First-principles data

r2SCAN+U predicts that La4MgMo2O12 (space group P-1) has a calculated band gap E$_g$ of 1.52 eV.
r2SCAN predicts that MoCr$_3$Al$_2$C$_2$ (space group No. 156) has a stiffness matrix element C33 of 376.7 GPa, a stiffness matrix element C44 of 148.7 GPa, a polycrystalline Poisson's ratio ν (Hill average) of 0.217, a polycrystalline longitudinal elastic wave velocity v$_l$ of 8.153 km s⁻¹, a polycrystalline transverse sound velocity of 4.902 km s⁻¹ and a Debye temperature Θ$_D$ from the average sound velocity of 715.0 K.
LDA predicts that AlIn3Te4 (space group Pm-3m) has a lowest optical phonon frequency at Γ (imaginary shown as negative) of 35.47 cm⁻¹.
r2SCAN gives a (100)-oriented Nd$_2$HgO$_4$ surface (space group No. 12) a γ$_{surf}$ of 0.64 J/m^2.
r2SCAN gives chalcopyrite CuGaS$_2$ (remark: without LO-TO splitting) a maximum zone-center phonon frequency (no LO-TO splitting) of 361 cm⁻¹. When it is measured, the highest zone-centre phonon is 372 cm⁻¹ (chalcopyrite, Raman spectroscopy).
derived from AMSET without the carriers' screening of phonons (r2SCAN's bands fitted to HSE06's, with spin-orbit coupling), and from the phonons' Boltzmann equation (r2SCAN+U) predicts that Cu$_2$CdO$_4$ (space group No. 88) has a ZT at optimal n-type doping (T = 300 K, calculated κ$_L$) of 0.027.
r2SCAN+rVV10 predicts that Rb$_2$NaNbSe$_4$ (space group No. 70) has an electric field gradient (EFG) V$_{zz}$ at selenium nuclei of -1.31 ×10²¹ V/m² and a (V$_{xx}$ − V$_{yy}$)/V$_{zz}$ at the Se site of 0.86.
r2SCAN with HSE06 band edges predicts that Sn on InAlP$_2$(001) (remark: this method failed a lab check: a barrier's change between two contacts on one III–V crystal; this method failed a lab check: a barrier's change between two nitrides or other such compounds on Si or Ge) has a Φ$_{Bp}$ of 1.30 eV.